Simulation summary

Cd6InSb4I3 (R3); r²SCAN+rVV10; cell volume per atom: 36.5 Å³ per atom
Fe5Ga2B2 (Cmce); r²SCAN; cell volume per atom: 10.8 Å³ per atom
Mg8Cd16Zn7CoSe32 (I-4); r²SCAN+rVV10; cell volume per atom: 26.1 Å³ per atom
ScMnRu (Imma); r²SCAN; cell volume per atom: 16.2 Å³ per atom
NiPd3 (Cmmm); r²SCAN; cell volume per atom: 14.1 Å³ per atom
Al2Mo3O12 (Pbcn); r²SCAN+U; cell volume per atom: 15.2 Å³ per atom
HfVSi (P4/nmm); PBEsol; cell volume per atom: 15.7 Å³ per atom
Cu4Hg2Si2Te3S5 (Pm); r²SCAN; cell volume per atom: 22.4 Å³ per atom
SrTiO3 (Amm2); PET-OMat-S (machine-learned potential); cell volume per atom: 12.4 Å³ per atom [measured: SrTiO3 (Pm-3m): volume = 11.91 Å³/atom (diffraction)]
Y2SnSe4 (Cmc21); r²SCAN+rVV10; cell volume per atom: 27.5 Å³ per atom
BaBiTe2F (P4/nmm); r²SCAN+rVV10; cell volume per atom: 31.4 Å³ per atom
YAg2Al2 (I4/mmm); r²SCAN; cell volume per atom: 19.9 Å³ per atom
La5Bi3Al8O24 (R3); r²SCAN; cell volume per atom: 10.9 Å³ per atom
MgGeP2O8 (C2/m), +1% uniaxial strain along [001]; SevenNet-0+D3(BJ) (machine-learned potential); cell volume per atom: 10.6 Å³ per atom
Nb14WGe (Cmmm); r²SCAN; cell volume per atom: 17.6 Å³ per atom
Cd4HgSeTe4 (I-4), uniaxial [110] strain of +2.4%; HSE06; cell volume per atom: 34.2 Å³ per atom